Q: What does r²SCAN+U give for triclinic PuSrRb2Br8 in P-1?
A: The width of the fully spin-polarized energy window below the VBM is 0.03 eV and the energy separation between the spin-up and spin-down conduction band minima is 1.22 eV.

Task: estimate the r²SCAN result for monoclinic Al2CuAu6 in C2/m ((001) biaxial strain, ε = +1.2%).
Answer: unit-cell parameter a 10.35 angstrom, b 4.778 angstrom, crystallographic density Dx 14.53 g/cm3, ⟨dNN⟩ 2.615 angstrom, shortest Al–neighbor distance in the first coordination shell 2.568 angstrom and longest center-to-vertex distance in the Al coordination polyhedron 3.232 angstrom

Q: What does r²SCAN give for Pt2CuB in Cmcm?
A: The V/N is 12.4 Å³ per atom.

Q: What does HSE06 + spin-orbit coupling give for hole-type charge carriers in orthorhombic Ta2Ca2O7 in Cmc21?
A: The thermoelectric power at 900 K and a carrier density of 1e+18 cm⁻³ is 808 uV/K, the thermoelectric power at 900 K and a carrier density of 1e+19 cm⁻³ is 610 uV/K, the thermoelectric power at 900 K and a carrier density of 1e+20 cm⁻³ is 412 uV/K and the thermoelectric power at 900 K and a carrier density of 1e+21 cm⁻³ is 218 uV/K.

Task: estimate the r²SCAN+U result for cubic Co4Cu3BiO12 in Im-3.
Answer: B0 243 GPa

Task: estimate the r²SCAN result for rhombohedral Sn2Rh7La3 in R-3m.
Answer: DOS(EF) (with SOC) 0.99 per eV per atom

Task: estimate the HSE06 result for the O-Mg pair (O(N)–Mg(Si)) in β-Si3N4.
Answer: association energy for Mg(Si)⁰ + O(N)⁺¹ -> (Mg(Si)-O(N))⁺¹ (positive if bound) 1.24 eV, association energy for Mg(Si)⁻¹ + O(N)⁺¹ -> (Mg(Si)-O(N))⁰ (positive if bound) 1.75 eV and association energy for Mg(Si)⁻² + O(N)⁺¹ -> (Mg(Si)-O(N))⁻¹ (positive if bound) 2.61 eV

Task: estimate the HSE06 result for orthorhombic Al4InN5 in Imm2.
Answer: calculated energy band gap 3.42 eV
In the lab, Al0.8In0.2N (alloy, P63mc) shows a band gap of 4.44 eV (film, in the basal plane, 300 K, spectroscopic ellipsometry).